{"compound": "orthorhombic silicon disulfide", "method": "PBE+D3(BJ)", "volume [Å³/atom]": 24, "measured": "volume 24.96 Å³/atom (diffraction)"}
{"compound": "orthorhombic Al₃NiY", "space_group": "Pnma", "method": "r2SCAN meta-GGA", "net magnetic moment [μB/atom]": 0.0}
{"compound": "FeP4", "space_group": "P21/c", "method": "r²SCAN, of the electrons alone", "refractive index": 4.168, "birefringence": 0.217}
{"compound": "NaGe3P3", "space_group": "Pmc21", "method": "DFT (PBE)", "density [g/cm³]": 3.38, "energy above competing phases [meV/atom]": -20, "cohesive energy [eV/atom]": 3.44}
{"compound": "rock-salt NaBr", "space_group": "Fm-3m", "method": "DFT (PBEsol)", "shear modulus (Hill average) [GPa]": 12.13, "Young's modulus (Hill average) [GPa]": 30.63, "elastic constant C11 [GPa]": 45.59, "elastic constant C12 [GPa]": 9.47, "elastic constant C44 [GPa]": 9.24, "measured": "shear modulus 11.57 GPa (rock salt, 295 K, Hill average of single-crystal elastic constants, ultrasonic pulse), Young's modulus 28 GPa (cubic, 293 K, polycrystalline average calculated from single-crystal elastic data), C11 39.7 GPa (cubic, single crystal, 300 K), C12 10.01 GPa (300 K), C44 9.98 GPa (300 K)"}
{"compound": "orthorhombic Si₂GeSn", "space_group": "Pmm2", "system": "+2.25% biaxial strain in the (001) plane", "method": "GFN1-xTB (tight binding)", "lowest optical phonon at the zone centre (negative if imaginary) [cm⁻¹]": 62.76}
{"compound": "monoclinic Hf₂NiS₄", "space_group": "Cm", "method": "r²SCAN+rVV10", "density [g/cm³]": 6.91, "energy above competing phases [meV/atom]": 0, "cohesive energy [eV/atom]": 5.92}
{"compound": "hexagonal Mo₃SiP₂", "space_group": "P-6m2", "system": "wavelength: 633, thickness: 10", "method": "r2SCAN meta-GGA", "least plasma energy over polarisations [eV]": 4.53, "reflectance at 633 nm [%]": 39, "plasmonic quality −ε1/ε2 at 633 nm": 0.00, "lightness L*": 72, "redness a*": -2, "yellowness b*": -3}